In the lab, RuP2 (Pnnm) shows an optical gap of 0.8 eV (298 K). We ran r²SCAN on marcasite-type RuP2 (Pnnm) and found that its theoretical band-gap energy is 0.62 eV.
When C3 Li4 (C2/m) is calculated with HSE06, the theoretical direct gap E_g^dir is 2.89 eV.
When Mn4 Ta1 Ti1 (P6₃mc) (double counting: fixed, bands: r2scan, kelvin: 600) is calculated with r2SCAN+DMFT at 600 K with a fixed double counting, the smaller of the magnetic-ion shares of the valence and conduction band edge states in DMFT, taken as 0 when no gap exists or a wide band sets it is 0.00 %.
When Fr1 Po2 Sc1 (P6₃/mmc) is calculated with r2SCAN+rVV10, the average electron effective mass is 0.62 m_0.
When Nb3B3C (Cmcm) is calculated with r²SCAN, the SC gap is 0.41 meV, the relative spread of the superconducting gap is 220 %, the London magnetic penetration depth is 59 nm, the ξ is 180 nm, the γ (with electron-phonon mass enhancement) is 5.7 mJ/(K² mol of formula units) and the DOS at E_F summed over both spin channels is 0.22 per eV per atom.
When ordered Ba₂SiTe₂.₅Se₁.₅ (P1) is calculated with r2SCAN+rVV10 shifted to the HSE06 gap, the refractive index n (λ → ∞) is 2.49, the optical permittivity ε_opt is 6.21, the refractive index at a wavelength of 589 nm is 2.71, the Δn (long-wavelength limit) is 0.120, the 589 nm birefringence is 0.166 and the direct-transition absorption onset at α = 1 × 10⁴ cm⁻¹ is 2.58 eV.
Experiment gives MnAlGe (P4/nmm) a band gap of 0 eV (metallic, no gap). We ran HSE06 on MnAlGe (Pnma) and found that its theoretical band-gap energy is 0.00 eV.
We ran r2SCAN+rVV10 on Sr₂Nb₅O₉(001)/zinc orthostannate (010) [spinel (110)] and found that its minimum interfacial distance is 2.40 Å and its interface dipole Δ is -2.94 eV.